First-principles data

At the DFT (r2SCAN) level, fcc rhenium shows a volume of 14.8 Å³/atom. When Re (P63/mmc) is measured, the volume is 14.71 Å³/atom (diffraction).

At the r2SCAN+U level, U<sub>2</sub>MnO<sub>6</sub> (I4/mmm) shows a volume of 12.3 Å³/atom.

According to DFT-PBEsol, columbium (-1.5% equibiaxial strain in (001)) has a volume of 17.3 Å³/atom. Experiment gives unstrained Nb (Im-3m) a volume of 17.98 Å³/atom (diffraction).

According to DFT (r2SCAN), SrPd2Al2 (I4/mmm) has a volume of 20.2 Å³/atom.

At the DFT-PBEsol level, Pt<sub>7</sub>Co<sub>9</sub>Lu<sub>2</sub> (I4/mmm) shows a volume of 13.4 Å³/atom.

According to DFT-PBE, VCu<sub>2</sub>CsSe<sub>4</sub> (Ama2) has a volume of 28.0 Å³/atom.

According to DFT-PBEsol, AlBeB (F-43m) has a volume of 10.1 Å³/atom.

At the DFT (r2SCAN) level, M'-type lutetium orthotantalate shows a volume of 11.9 Å³/atom. When LuTaO4 (P2/c) is measured, the volume is 11.92 Å³/atom (diffraction).

At the DFT (LDA) level, AlCuAg (P3m1) shows a volume of 14.1 Å³/atom.

At the MACE-MPA-0 (machine-learned potential) level, rock-salt BaTe (Fm-3m) (+2% biaxial strain in the (001) plane) shows a volume of 45.9 Å³/atom. Measurements on unstrained BaTe (Fm-3m) find a volume of 42.62 Å³/atom (diffraction).

At the DFT-PBEsol level, cubic BAs (F-43m) (at 12 GPa) shows a volume of 12.6 Å³/atom. Measurements on BAs (F-43m) at ambient pressure find a volume of 13.63 Å³/atom (diffraction).

At the DFT (r2SCAN) level, CaLaNiO4 (P4/mmm) shows a volume of 12.2 Å³/atom.

At the r2SCAN+rVV10 level, AgSiAs (R3m) shows a volume of 22.7 Å³/atom.

According to r2SCAN+rVV10, MnAgCl<sub>3</sub> (R32) has a volume of 22.2 Å³/atom.

At the r2SCAN+rVV10 level, zinc-blende barium monosulfide shows a volume of 42.9 Å³/atom. In the lab, BaS (Fm-3m) shows a volume of 32.58 Å³/atom (diffraction).

At the DFT-PBE level, Sn2GeSe3 (P-3m1) (-0.75% biaxial strain in the (0001) plane) shows a volume of 25.9 Å³/atom.

At the DFT-PBE level, Li<sub>2</sub>NaAs (P6<sub>3</sub>/mmc) shows a volume of 19.7 Å³/atom.

According to DFT (r2SCAN), Bi<sub>2</sub>HgAu<sub>3</sub> (P-6m2) has a volume of 25.2 Å³/atom.

At the PET-OMAD-S (machine-learned potential) level, gamma-molybdenum monocarbide shows a volume of 10.2 Å³/atom.

At the r2SCAN+rVV10 level, LiCl (Pm-3m) shows a volume of 17.2 Å³/atom. When LiCl (Fm-3m) is measured, the volume is 17.00 Å³/atom (diffraction).

According to r2SCAN+rVV10, AgCs<sub>2</sub>P<sub>3</sub>O<sub>9</sub> (R3) has a volume of 21.1 Å³/atom.

According to DFT-PBEsol, rock-salt PbSe (Fm-3m) (-0.5% biaxial strain in the (111) plane) has a volume of 28.2 Å³/atom. When unstrained PbSe (Fm-3m) is measured, the volume is 28.71 Å³/atom (diffraction).

According to rigid-ion Morse (force field), ZnMgO<sub>2</sub> (P4/mmm) has a volume of 9.3 Å³/atom.

According to DFT (r2SCAN), NbTi<sub>2</sub>B<sub>2</sub> (P4/mbm) has a volume of 12.0 Å³/atom.